Within DFT-r2SCAN, Sc6RuGa2 (P-62m) is found to have a mean Bader basin volume (Sc) of 13.4 Å³, a mean Bader basin volume (Ru) of 38.0 Å³ and a mean Bader basin volume (Ga) of 34.1 Å³.
B1 SrS was studied in HSE06+D3, where its volume equals 26.2 Å³ per atom. Experiment gives SrS (Fm-3m) a volume of 27.26 Å³/atom (diffraction).
A pair made of a Sc atom occupying an Al lattice site and an O atom occupying a N lattice site (Sc_Al–O_N) in AlN was studied in DFT-r2SCAN, where its binding energy (positive if they attract) (O_N(+1) + Sc_Al(0) → O_N–Sc_Al(+1)) equals 0.35 eV, its binding energy (positive if they attract) (O_N(0) + Sc_Al(0) → O_N–Sc_Al(0)) equals 0.84 eV and its binding energy (positive if they attract) (O_N(-1) + Sc_Al(0) → O_N–Sc_Al(-1)) equals 0.65 eV.
Within r2SCAN+U shifted to the HSE06 gap, TiCrF6 (P-1) is found to have a refractive index at 589 nm (nearly perpendicular to the bc plane) of 1.60, a refractive index at 589 nm (at 38° from b) of 1.67 and a refractive index at 589 nm (at 38° from c) of 1.77.
Pt3Pr7 (P6_3mc) was studied in DFT-r2SCAN, where its volume equals 29.7 Å³ per atom.
Within r2SCAN+rVV10, amorphous Hf44Y36Ta20 oxide (remark: a learned potential made the glass) is found to have a density of 7.755 g/cm³, a Young's modulus of 127.130 GPa, a mean coordination of the cations of 6.446, a mean bond length of 2.165 Å and a formation energy of -3.644 eV/atom.
Within r2SCAN shifted to the HSE06 gap, Al2BaSi3O4N4 (Cmc2_1) is found to have a refractive index at long wavelengths of 1.77, an electronic permittivity of 3.12, a refractive index at 589 nm of 1.79, a birefringence at long wavelengths of 0.034, a birefringence at 589 nm of 0.035 and a Abbe number of 52.
Within HSE03, TaSnPt2Se8 (Pm) is found to have a density of states within about 0.4 eV of the Fermi level of 0.210 states/eV per atom.
Ga6Co6Y (Immm) was studied in DFT-r2SCAN, where its electrons per atom (filled shells, Ga 4p) equals 2.4 and its band centre from the Fermi level (filled shells, Ga 4p) equals -3.84 eV.
Within r2SCAN+U shifted to the HSE06 gap, NiAgCl2F3 (C2/c) is found to have a refractive index at long wavelengths of 2.40, an electronic permittivity of 5.77, a refractive index at 589 nm of 2.77, a birefringence at long wavelengths of 1.000, a birefringence at 589 nm of 1.337 and an onset of direct absorption at 1 per μm of 1.64 eV.
Zr5Sc2O13 (R3) was studied in DFT-r2SCAN, where its mean Bader charge (Sc) equals 2.13 e, its mean Bader charge (Zr) equals 2.69 e and its mean Bader charge (O) equals -1.36 e.
Li2HgAl2S5 (C2) was studied in DFT-HSE06, where its calculated band gap equals 3.36 eV.
Within DFT-r2SCAN, BaSrPb2Sn2 (P2/m) is found to have a volume of 35.6 Å³ per atom.
Within DFT-r2SCAN, Ni2NbHf (Pm) is found to have an energy above competing phases of 55 meV/atom.
Within DFT-r2SCAN, Pd6WMg (P4/mmm) is found to have a states at the Fermi level per eV per atom of its element (W 5d) of 1.25 and a states at the Fermi level per eV per atom of its element (Pd 4d) of 0.13.
P6/mmm ThIr5(0001) on P212121 GeF2(101) was studied in r2SCAN+rVV10, where its shortest distance across equals 2.35 Å and its interface dipole equals 0.155 eV.
Within DFT-r2SCAN, the AlGaCu2Se2S2(11-1) surface (C2) (top layer Cu, then Se, from the bulk band edges) is found to have a surface ionization energy of 5.28 eV.
Ga5Pt2Sc4 (P2/m) was studied in DFT-r2SCAN, where its bulk modulus equals 96 GPa.
Within the study of a defect (r2SCAN, against HSE06's band edges), Ni on Cu's site in K2CuAs (Cmcm) is found to have a defect's formation energy in mid-gap, under the growth that favours it of 0.36 eV.
Within DFT-r2SCAN, OsTaLiSi (F-43m) (temperature: 300) is found to have a lattice thermal conductivity along c at 300 K by the Boltzmann equation in r2SCAN of 27.36 W/(m K).
Fr3(B12H12)Br (R-3m) was studied in DFT-HSE06, where its calculated band gap equals 5.66 eV.
V4SiSe4S4 (F-43m) was studied in DFT-r2SCAN, where its field gradient Vzz (V) equals -2.31 ×10²¹ V/m², its field gradient's asymmetry (V) equals 0.25, its quadrupole coupling size (V) equals 2.91 MHz, its highest NQR line (V) equals 0.619 MHz, its field gradient Vzz (Si) equals 0.071 ×10²¹ V/m² and its field gradient's asymmetry (Si) equals 0.00.
Within DFT-r2SCAN, NiNbSi2 (P4/nmm) is found to have a field gradient Vzz (Nb) of -3.47 ×10²¹ V/m², a field gradient's asymmetry (Nb) of 0.00, a quadrupole coupling size (Nb) of 26.9 MHz, a highest NQR line (Nb) of 4.48 MHz, a field gradient Vzz (Ni) of 1.82 ×10²¹ V/m² and a field gradient's asymmetry (Ni) of 0.00.
RuTbB2 (Pnma) was studied in DFT-r2SCAN, where its mean Bader charge (Tb) equals 1.54 e, its mean Bader charge (Ru) equals -0.37 e and its mean Bader charge (B) equals -0.59 e.
Within PET-OMat-S (machine-learned potential), an As atom occupying an In lattice site (As_In) in chalcopyrite InCuS2 (I-42d) (substituted fraction x = 1/8) is found to have a substitution energy of 1.98 eV.
Ag3NaS2 (Fd-3m) was studied in DFT-r2SCAN, where its energy of formation equals -0.46 eV per atom.
Within r2SCAN+rVV10, the niobium tetratelluride (111)/rhombohedral molybdenum disulfide (0001) interface is found to have a shortest distance across of 3.32 Å and an interface dipole of -0.228 eV.
Within r2SCAN+rVV10, V3Ti2P5 (Pmma) is found to have a density of 4.57 g/cm³, an energy above competing phases of 28 meV/atom, a cohesive energy of 5.30 eV/atom and a states at Fermi level of 0.51 per eV per atom.
Within r2SCAN+rVV10, melt-quenched amorphous Al0.55Ca0.26P0.19O1.56 (remark: a learned potential made the glass) is found to have a Cahill-Pohl minimum thermal conductivity at 300 K of 1.2 W/(m K), a Cahill-Pohl minimum thermal conductivity at high temperature of 1.4 W/(m K), a longitudinal speed of sound of 6.49 km/s and a transverse speed of sound of 3.55 km/s.
Within HSE06 with spin–orbit coupling, Te (R-3) is found to have a undoped conductivity over relaxation time (a, 600 K) of 0.018 ×10¹⁸ per Ω m s, a undoped conductivity over relaxation time (a, 900 K) of 0.43 ×10¹⁸ per Ω m s, a undoped conductivity over relaxation time (c, 600 K) of 0.0063 ×10¹⁸ per Ω m s and a undoped conductivity over relaxation time (c, 900 K) of 0.16 ×10¹⁸ per Ω m s.
Within r2SCAN+rVV10, HgGa2S3Br2 (Amm2) is found to have a density of 4.95 g/cm³, an energy above competing phases of 21 meV/atom and a cohesive energy of 3.07 eV/atom.
PtCuLa4Ba2O10 (Cmmm) (absolute temperature 300 K) was studied in DFT-r2SCAN, where its frequency below which heat is carried in 100 nm grains (50%) equals 78 cm-1 and its frequency below which heat is carried in 100 nm grains (90%) equals 362 cm-1.